Calculations on Br6In2LiSc (space group #225) with r2SCAN+rVV10 with independent particles and HSE06's gap, at long wavelengths yield an independent-particle birefringence Δn in the long-wavelength limit of 0.000 and a static refractive index in the independent-particle approximation of 2.12. Calculations on Co5H (space group #2) with r2SCAN yield a ρ_calc of 8.90 g cm⁻³, an atomisation energy per atom of 4.28 eV per atom and a DOS(EF) of 0.65 per eV per atom. Calculations on Co2Ga2S3Se2 (space group #5) with r2SCAN yield a formation energy of -0.61 eV per atom. With LDA, we obtain for VFeP (space group F-43m) (remark: doubtful: the gap is so narrow that the bands may be inverted) a directionally averaged hole effective mass (harmonic mean) of 0.991 m₀. With PBEsol, we obtain for NRuTa (space group #129) a ρ_calc of 13.90 g cm⁻³, a mean distance to the closest neighbouring atom of 2.116 Å, a lattice constant a of 2.999 Å, a c-axis length of 7.868 Å and an average distance from the Ru site to its first coordination shell of 2.098 Å. Experimentally, BiO(IO3) (Pca21) has a volume of 14.96 Å³/atom (296 K, diffraction). Calculations on bismuth oxyiodate (BiO(IO3)) (space group #29) with r2SCAN+D4 yield an atomic volume of 14.8 A^3/atom. Calculations on Cs2AsF5 (space group I4mm) with r2SCAN yield a ρ_calc of 3.99 g cm⁻³, a signed distance to the hull of all other phases (positive above) of 17 meV/atom and an atomisation energy per atom of 3.75 eV per atom. Experimentally, La2O3 (P-3m1) has a highest zone-centre phonon of 408 cm⁻¹ (single crystal, Raman spectroscopy). Calculations on hexagonal La2O3 (space group P-3m1) with PBEsol (remark: without LO-TO splitting) yield a highest phonon wavenumber at q = 0 (without LO–TO splitting) of 439 1/cm.